Calculated properties

NiTeO3 (nickel(II) tellurite) (Pnma, no. 62), (100) face
functional: r²SCAN+U
E_surf: 0.58 J m-2

TaNb2Mo (I4/mmm)
functional: r2SCAN
Re εr at 633 nm wavelength: -3.0
optical dielectric constant (imaginary part, 633 nm): 20

Ba2Pd6InSn (C2/m, no. 12)
functional: r2SCAN
Pd–Sn nearest-neighbor distance: 2.63 angstrom
Pd–In nearest-neighbor distance: 2.68 angstrom
Ba–Pd nearest-neighbor distance: 3.34 angstrom

AuIrS2 (R-3m, no. 166), +2% strain along [0001], no Poisson relaxation
functional: RS-DDH
theoretical minimum vertical band gap: 2.013 eV

Fe2Be3B (P63/mmc)
functional: r2SCAN
E_f: -0.23 eV per atom

InAlTe3 (R3m, no. 160), two-dimensional (2D) nanosheet, thickness of 2 layers
functional: r²SCAN+D3(BJ)
density of states within about 0.2 eV of the Fermi energy: 0.300 states/eV per atom

Li4PtIrO6 (C2, no. 5)
functional: HSE06
theoretical VBM–CBM gap: 1.78 eV

MgIn2F8 (C2/m, no. 12)
functional: r2SCAN
static k value: 6.8

WMnPt4 (P4/mmm, no. 123)
functional: r2SCAN
g(EF): 0.50 per eV per atom

Ruddlesden-Popper K3Ni2F7
functional: r²SCAN+U
upper limit of the phonon spectrum: 532 cm⁻¹
highest zone-center longitudinal optical phonon frequency: 513 cm⁻¹
phonon band center: 226 cm⁻¹
Debye temperature from the mean phonon frequency: 434 K
widest phononic band gap: 10 cm⁻¹
ZPVE: 42.0 meV/atom

Sc2Pt3Cu2 (C2/m, no. 12)
functional: r2SCAN
average volume per atom: 15.9 Å3/atom

NaSrVF6 (P312, no. 149)
functional: r²SCAN+U
magnetic moment per atom: 0.22 μB per atom

Ba3Rh2O9 (R-3c, no. 167), temp. 300 K
functional: r2SCAN
median phonon mean free path for heat conduction: 14 nm
κ-weighted median phonon speed: 2.3 km s⁻¹
median lifetime of heat-carrying phonons: 6.5 ps

Cs4SrPu3O12 (Im-3m, no. 229)
functional: r2SCAN
electron DOS effective mass: 9.6 m_0
Nc at 300 K: 7.4e+20 cm^-3
energy of the next same-spin conduction band above the lowest conduction band: 0.00 eV
spin splitting between the conduction band edges: 1.20 eV
effective hole mass: 1.4 m_0
mdh*: 1.3 m_0

K3Mn2SnBr9 (P-3m1, no. 164)
functional: r²SCAN+U+rVV10
mean K Bader volume: 25.6 Å^3
mean Mn Bader volume: 11.9 Å^3
mean Sn Bader volume: 21.6 Å^3
mean Br Bader volume: 40.1 Å^3

Nb2V2W3 (Cm, no. 8)
functional: mBEEF
density of states within about 0.4 eV of the Fermi energy: 0.888 states/eV per atom

Ba3Mg2Au4In2 (P-3m1, no. 164)
functional: r2SCAN
indium 5p occupation number per atom: 2.6
DOS-weighted average of E − EF over occupied In 5p states: -1.97 eV

MgIn2 (C2/m, no. 12)
functional: r2SCAN
EFG tensor eigenvalue Vzz for Mg: 0.43 ×10²¹ V/m²
EFG asymmetry parameter η at the Mg site: 0.01
magnitude of the Mg quadrupole coupling constant: 2.08 MHz
position of the highest-frequency peak in the magnesium NQR spectrum: 0.624 MHz

Tl2HfSe3 (P2_1/m, no. 11), temp. 300 K
functional: r²SCAN+rVV10
lattice component of thermal conductivity (κl): 0.70 W m-1 K-1
lattice thermal conductivity κ_pure of isotopically pure material: 0.71 W m-1 K-1
polycrystalline lattice thermal conductivity (100 nm grain size): 0.59 W m-1 K-1
thermal diffusivity α (lattice only): 0.48 mm²/s
constant-volume heat capacity: 1.46 MJ/(m³ K)
anharmonic phonon line width in % of frequency (heat-capacity-weighted average): 3.7

SnMoO4 (Cmmm, no. 65)
functional: HSE06
theoretical minimum direct band gap: 1.38 eV

Ti4Al3 (P6/mmm, no. 191), +4.5% shear, axes [1-100] and [0001]
functional: MS0
density of states within about 0.2 eV of the Fermi energy: 0.535 states/eV per atom
energy relative to the unstrained structure: 9.113 meV/atom
τ_shear: 3.901 GPa

GaGeAsS(0001) surface (P3m1, no. 156), top layer As, then Ge, from the bulk band edges
functional: HSE06
valence band maximum below the vacuum level: 5.53 eV

ZrNi2Cd3 (P6/mmm, no. 191)
functional: HSE03
remark: without LO-TO splitting
highest phonon wavenumber at q = 0 (without LO–TO splitting): 278 cm⁻¹

CaPtN (P4/mmm, no. 123)
functional: HSE06
remark: doubtful: it includes the strain energy of another functional's geometry
E_f: -0.67 eV per atom

SrIrGe2 (R-3m, no. 166), (0001) in-plane biaxial strain of +0.75%
functional: r2SCAN
lowest q = 0 optical phonon frequency ν_opt (minus sign if imaginary): 57.29 cm⁻¹

Sn5PTe4 (Imm2)
functional: r²SCAN+rVV10
ħω_p: 3.37 eV
vF,rms: 6.15 ×10⁵ m/s
ρλ: 28.4 ×10⁻¹⁶ Ω m²
lowest Drude plasma frequency: 3.23 eV
ħω_p (max): 3.56 eV
ρλ product along the best axis: 25.0 ×10⁻¹⁶ Ω m²

NASICON-type silver zirconium phosphate, O-site vacancy (V_O), Wyckoff position 36f (0.02, 0.2, 0.2), at the chemical potential limit most favorable to the defect
functional: r²SCAN with HSE06 band edges
remark: further charges may be stable
formation energy (charge +2, Fermi level at VBM): -1.53 eV
formation energy (charge +1, Fermi level at VBM): 1.65 eV
formation energy (charge 0, Fermi level at VBM): 3.20 eV
formation energy (charge -1, Fermi level at VBM): 7.81 eV

HfNbC2 (P-6m2)
functional: MACE-MPA-0 (machine-learned potential)
average volume per atom: 13.6 Å3/atom

monoclinic lanthanum(III) phosphate
functional: r²SCAN+D3
polycrystalline shear modulus G: 55.4 GPa
polycrystalline Young's modulus E: 144 GPa
orientation-averaged Poisson's ratio: 0.300
C11: 260 GPa
C12: 75.1 GPa
C13: 71.5 GPa
experiment: shear modulus 58 GPa (polycrystal), Young's modulus 133 GPa (monazite), Poisson's ratio 0.28 (monazite)

TiNbO4 (I41md)
functional: r²SCAN+U
asymptotic Curie temperature: 1.2 K

MgV2O6 (C2/m)
functional: HSE06
high-frequency relative permittivity: 3.64
optical index n: 1.91
birefringence δ: 0.238
R (below Eg): 0.098
electronic polarisability: 13.0 Å³ per formula unit

TiV2 (I4/mmm, no. 139)
functional: r2SCAN
σ_abs/V for a small spherical nanoparticle in water at λ = 400–700 nm: 12 μm²/μm³
σ_abs/V for a small spherical nanoparticle in water at λ = 700–1350 nm: 5.6 μm²/μm³